Within r2SCAN, NbVPt4 (space group Pmmm) is found to have an energy of formation of -0.7 eV/atom. Within r2SCAN, Y6Pt2Se3S (space group No. 12) is found to have a shear modulus of 36.7 GPa, a Young's modulus of 94.8 GPa, a Poisson ratio of 0.29, a density of 6.82 g/cm³, a hydrostatic bulk modulus of 75.0 GPa and a universal anisotropy index of 0.36. ordered W0.5Mo0.5O2 (space group No. 65) was studied in PBEsol+U, where its highest polar longitudinal frequency equals 725 cm-1. La8Ga2Al (space group No. 12) was studied in r2SCAN, where its states at the Fermi level equals 0.79 per eV per atom. Within r²SCAN+rVV10, MnGe6Se8 (space group No. 148) is found to have an electrons per atom (filled shells, Mn 3d) of 5.3, a band centre from the valence band top (filled shells, Mn 3d) of -3.61 eV, an electrons per atom (filled shells, Ge 4s) of 1.7, a band centre from the valence band top (filled shells, Ge 4s) of -7.11 eV, an electrons per atom (filled shells, Ge 4p) of 2.1 and an electrons per atom (filled shells, Se 4p) of 4.3. Within PBEsol, Y2PdAg (space group No. 123) is found to have a lowest optical phonon at the zone centre (negative if imaginary) of 83.05 cm⁻¹. O3-NaCrO2 (space group R-3m) was studied in r²SCAN+U, where its net moment equals 0.0 μB/atom. Within r2SCAN, Y4Co3Ga16 (space group No. 123) is found to have an electron phonon coupling lambda of 0.16, a three lowest branches share of lambda of 8 %, a superconducting temperature of 0.00 K, a superconducting temperature anisotropic of 0.00 K, a Sommerfeld coefficient with phonon enhancement of 9.4 mJ/(K² mol of formula units) and a states of both spins at Fermi level of 0.15 per eV per atom. Ag2Cr2SiS6 (space group No. 12) was studied in r2SCAN, where its electron density of states mass equals 3.4 m_e, its effective density of conduction states at 300 K equals 1.6e+20 per cm³, its distance to the next conduction band of its spin equals 0.06 eV, its hole mass equals 1.3 m_e, its hole density of states mass equals 2.3 m_e and its effective density of valence states at 300 K equals 8.9e+19 per cm³. LiAgHgBr4 (space group No. 74) was studied in r²SCAN + spin-orbit coupling, where its r2SCAN gap with the coupling equals 1.12 eV. Within HSE06, Zn on Al's site in amorphous AlN (mean over sites) (remark: this method failed its lab check in oxides; a learned potential made the glass; the carrier often lies away from the defect) is found to have a transition level above valence band (0/-1) of 0.73 eV and a transition level below conduction band (0/-1) of 2.79 eV. V4O5 (space group No. 87) (double counting: following, bands: r2scan, kelvin: 600) was studied in r²SCAN+DMFT at 600 K, where its resistivity's change with a tenth of the assumed scattering rate equals 7 %, its paramagnet's power factor at 600 K by DMFT equals 6.1 μW/(cm K²) and its paramagnet's electronic thermal conductivity at 600 K by DMFT equals 3.6 W/(m K). Within DD-RSH-CAM, the point defect K_Ba in Ruddlesden-Popper Ba2ZrO4 is found to have a transition level above valence band (+1/0) of 1.45 eV, a transition level below conduction band (+1/0) of 4.49 eV, a transition level above valence band (0/-1) of 1.82 eV and a transition level below conduction band (0/-1) of 4.11 eV. Within r2SCAN, SrMg2Al2N4 (space group Cm) (at 300 K) is found to have a frequency below which heat is carried in 100 nm grains (50%) of 179 cm-1 and a frequency below which heat is carried in 100 nm grains (90%) of 407 cm-1. Within r2SCAN, MgCd2O3 (space group No. 9) (remark: signs depend on the cell's orientation) is found to have an electrons' part of the Pockels coefficient (r33) of 5.88 pm/V, an electrons' part of the Pockels coefficient (r62) of 3.10 pm/V, an electrons' part of the Pockels coefficient (r21) of 3.13 pm/V, an electrons' part of the Pockels coefficient (r11) of -2.81 pm/V, an electrons' part of the Pockels coefficient (r51) of -2.00 pm/V and an electrons' part of the Pockels coefficient (r13) of -1.97 pm/V. Within r²SCAN+rVV10 with HSE06 band edges, lorándite TlAsS2 (001) with a hexagonal MoS2 (0001) overlayer is found to have a valence offset (film less substrate) of -0.23 eV and a conduction offset (film less substrate) of -0.94 eV. Within r²SCAN+rVV10, BP4S3Br3 (space group P21/m) is found to have an elastic constant (C11) of 20.1 GPa, an elastic constant (C12) of 5.4 GPa, an elastic constant (C13) of 7.0 GPa, an elastic constant (C22) of 23.2 GPa, an elastic constant (C23) of 6.4 GPa and an elastic constant (C33) of 37.5 GPa. The (010) surface of Cu2SnTe3 (space group No. 44) was studied in r2SCAN, where its work function equals 4.5 eV. Ce2Ni3OsSi4 (space group No. 115) was studied in r2SCAN, where its states at the Fermi level per eV per atom of its element (Ce 5d) equals 0.44, its states at the Fermi level per eV per atom of its element (Ce 4f) equals 1.07, its states at the Fermi level per eV per atom of its element (Ni 3d) equals 0.20, its states at the Fermi level per eV per atom of its element (Os 5d) equals 0.29 and its states at the Fermi level per eV per atom of its element (Si 3p) equals 0.17. LiCoPtS4 (space group No. 74) was studied in r2SCAN, where its quadrupole coupling size (Co) equals 24.6 MHz and its highest NQR line (Co) equals 5.06 MHz. Within r2SCAN, ZrTaB2 (space group No. 26) (spin-unpolarized) is found to have a volume of 12 Å³/atom. Within r2SCAN, Pd14AgSb (space group No. 123) is found to have an energy of formation of -0.1 eV/atom. Pt2Mo-type MoNi2 (space group Immm) was studied in r2SCAN, where its shear modulus equals 103 GPa, its Young's modulus equals 272 GPa, its Poisson ratio equals 0.32, its density equals 9.83 g/cm³, its hydrostatic bulk modulus equals 257 GPa and its universal anisotropy index equals 1.3. Within r2SCAN, Mn 2p in full-Heusler Fe2MnSi (reference: ferromagnetic MnP, in space group 62) is found to have a binding energy from the Fermi level of 638.49 eV, a binding energy shift of -0.21 eV, an initial state part of the shift of -0.59 eV and a screening part of the shift of 0.38 eV. Within r2SCAN, Ca2NiRhSi2 (space group No. 115) is found to have a quadrupole coupling size (Ni) of 9.32 MHz, a highest NQR line (Ni) of 4.66 MHz, a field gradient Vzz (Rh) of -0.94 ×10²¹ V/m², a field gradient's asymmetry (Rh) of 0.00, a field gradient Vzz (Si) of -0.59 ×10²¹ V/m² and a field gradient's asymmetry (Si) of 0.39. The point defect Al_Co (site 1 of 3) in RhCo7 (space group No. 187) (1 out of 21) was studied in r²SCAN-L, where its density of states within about 0.4 eV of the Fermi level equals 0.952 states/eV per atom, its spin polarisation near the Fermi level equals -49.69 %, its net spin moment of the cell equals 33.84 μB and its largest spin moment on one atom equals 1.699 μB. Nb on Sn's site next to Zn on Sn's site in rutile SnO2 (space group P42/mnm) was studied in r2SCAN, where its binding energy (positive if they attract) (Nb_Sn(+1) + Zn_Sn(-1) → Nb_Sn–Zn_Sn(0)) equals 0.91 eV and its binding energy (positive if they attract) (Nb_Sn(+1) + Zn_Sn(-2) → Nb_Sn–Zn_Sn(-1)) equals 1.43 eV. CsCr5Se8 (space group No. 12) was studied in r2SCAN, where its elastic constant (C46) equals 7.4 GPa. calcium scandate (CaSc2O4) (space group No. 62) (under uniaxial strain of +3% in the [010] direction) was studied in r2SCAN, where its volume equals 12 Å³/atom. Experiment gives unstrained CaSc2O4 (Pnma) a volume of 12.20 Å³/atom (diffraction). LuHf2In5 (space group No. 65) was studied in r2SCAN, where its volume equals 22 Å³/atom. Ca5InSn4 (space group P4/mmm) was studied in r2SCAN (remark: metallic, and in good metals electrons carry most of the heat), where its bulk over shear modulus equals 1.48, its longitudinal sound speed equals 4.11 km/s, its transverse sound speed equals 2.45 km/s, its mean sound speed equals 2.71 km/s, its Debye temperature equals 267 K and its minimum lattice thermal conductivity equals 0.55 W/(m K). Within r2SCAN, Pd7SnGe2 (space group No. 139) is found to have a states at the Fermi level of 0.30 per eV per atom.